{"compound": "hexagonal SrMgAl4", "space_group": "P6/mmm", "system": "uniaxial strain ε = -1% along [11-20]", "method": "rVV10", "mean density of states in a window of roughly ±0.2 eV centred on E_F [states/eV per atom]": 0.511}
{"compound": "ZnLaNi2As2", "space_group": "P-3m1", "method": "DFT (LDA)", "mean density of states in a window of roughly ±0.2 eV centred on E_F [states/eV per atom]": 0.558}
{"compound": "MgIn3Sn2", "system": "thin film exposing the (010) face, thickness t ≈ 14 Å (ordered-cell indices), Ge substitution at the outermost Sn sites", "method": "DFT-HSE06", "remark": "doubtful", "mean density of states in a window of roughly ±0.2 eV centred on E_F [states/eV per atom]": 0.393}
{"compound": "tetragonal MnFeZn4", "space_group": "P4/mmm", "system": "uniaxial strain ε = +1.6% along [100]", "method": "DFT (LDA)", "mean density of states in a window of roughly ±0.2 eV centred on E_F [states/eV per atom]": 0.571, "spin polarisation of the electronic states near the Fermi level [%]": -25.09, "maximum local spin moment [μ_B]": 2.778}
{"compound": "triclinic Pt7Cu4 (010)", "space_group": "P-1", "system": "film thickness 13.8 Å", "method": "r2SCAN+SOC", "mean density of states in a window of roughly ±0.2 eV centred on E_F [states/eV per atom]": 0.921}
{"compound": "tetragonal LaZn5P", "space_group": "P4/mmm", "system": "lattice parameters set to LaPd5P values", "method": "r2SCAN+SOC", "mean density of states in a window of roughly ±0.2 eV centred on E_F [states/eV per atom]": 0.518}
{"compound": "B19 TiAu", "space_group": "Pmma", "system": "-1% biaxial strain in the (100) plane", "experiment": "unstrained TiAu (orthorhombic Pmma): ordered moment = 0.15 μB (for Ti, neutron diffraction)", "method": "DFT (LDA)", "mean density of states in a window of roughly ±0.2 eV centred on E_F [states/eV per atom]": 1.207, "mean carrier speed at the Fermi energy [10⁵ m/s]": 2.700, "spin polarisation of the electronic states near the Fermi level [%]": 1.90, "maximum local spin moment [μ_B]": 0.091}
{"compound": "AuAl8", "space_group": "I4/mmm", "system": "+0.75% biaxial strain in the (100) plane", "method": "DFT-PBEsol", "mean density of states in a window of roughly ±0.2 eV centred on E_F [states/eV per atom]": 0.337, "energy difference ΔE with respect to the unstrained lattice [meV per atom]": 0.939, "mean biaxial stress (tension positive) [GPa]": 1.211}
{"compound": "orthorhombic LaYRu2Ge2Si4", "space_group": "Amm2", "method": "GAM", "mean density of states in a window of roughly ±0.2 eV centred on E_F [states/eV per atom]": 0.413}
{"compound": "rhombohedral RuPdGe2Si2", "space_group": "R-3m", "system": "lattice parameters set to RuNiGe2Si2 values", "method": "DFT-HSE06", "mean density of states in a window of roughly ±0.2 eV centred on E_F [states/eV per atom]": 0.285}
{"compound": "orthorhombic TaMo3Ni2Co2", "space_group": "Fmm2", "system": "lattice parameters set to TaMo3Rh2Co2 values", "method": "DFT-HSE06", "remark": "doubtful: the k-mesh, or the interpolation on it, may be too coarse", "mean density of states in a window of roughly ±0.2 eV centred on E_F [states/eV per atom]": 0.559}
{"compound": "cubic Nb3Sb", "space_group": "Pm-3n", "method": "optB86b-vdW", "mean density of states in a window of roughly ±0.2 eV centred on E_F [states/eV per atom]": 0.600}
{"compound": "tetragonal Pb2HfNbO6", "space_group": "I4mm", "method": "DFT-PBEsol", "mean density of states in a window of roughly ±0.2 eV centred on E_F [states/eV per atom]": 0.417, "ΔE relative to P4/mmm [meV per atom]": -3.43}
{"compound": "Mn3AsCl2Br", "space_group": "Pm", "method": "DFT-r2SCAN", "remark": "doubtful: the result may owe much to the strain of another method's geometry", "mean density of states in a window of roughly ±0.2 eV centred on E_F [states/eV per atom]": 0.535, "spin polarisation of the electronic states near the Fermi level [%]": -84.37}
{"compound": "tetragonal RuAu2O5", "space_group": "I4mm", "system": "lattice parameters set to RuCu2O5 values", "method": "vdW-DF2", "mean density of states in a window of roughly ±0.2 eV centred on E_F [states/eV per atom]": 0.274}
{"compound": "orthorhombic TaVB4", "space_group": "Immm", "method": "DFT-HSE06", "mean density of states in a window of roughly ±0.2 eV centred on E_F [states/eV per atom]": 0.287}
{"compound": "rhombohedral In2Si5", "space_group": "R-3m", "method": "MS-PBEl", "remark": "doubtful", "mean density of states in a window of roughly ±0.2 eV centred on E_F [states/eV per atom]": 0.358}
{"compound": "tetragonal Zr4PtCu", "space_group": "P4/mmm", "method": "optB88-vdW", "mean density of states in a window of roughly ±0.2 eV centred on E_F [states/eV per atom]": 0.651}
{"compound": "orthorhombic PdSn4", "space_group": "Ccce", "system": "lattice parameters set to AuSn4 values", "method": "DFT-PBEsol", "mean density of states in a window of roughly ±0.2 eV centred on E_F [states/eV per atom]": 0.340}
{"compound": "hexagonal Ti3Sn", "method": "BEEF-vdW", "mean density of states in a window of roughly ±0.2 eV centred on E_F [states/eV per atom]": 1.130}
{"compound": "orthorhombic WHfTaC3", "space_group": "Imm2", "method": "MS-B86bl", "mean density of states in a window of roughly ±0.2 eV centred on E_F [states/eV per atom]": 0.325}
{"compound": "monoclinic Y3Mg4Al2", "space_group": "C2/m", "method": "optPBE-vdW", "mean density of states in a window of roughly ±0.2 eV centred on E_F [states/eV per atom]": 0.629}
{"compound": "Sb3Ga2PAs4", "space_group": "Imm2", "method": "optPBE-vdW", "mean density of states in a window of roughly ±0.2 eV centred on E_F [states/eV per atom]": 0.335}
{"compound": "trigonal TiHfTaSe6", "space_group": "P3m1", "method": "DFT-HSE06", "mean density of states in a window of roughly ±0.2 eV centred on E_F [states/eV per atom]": 0.276}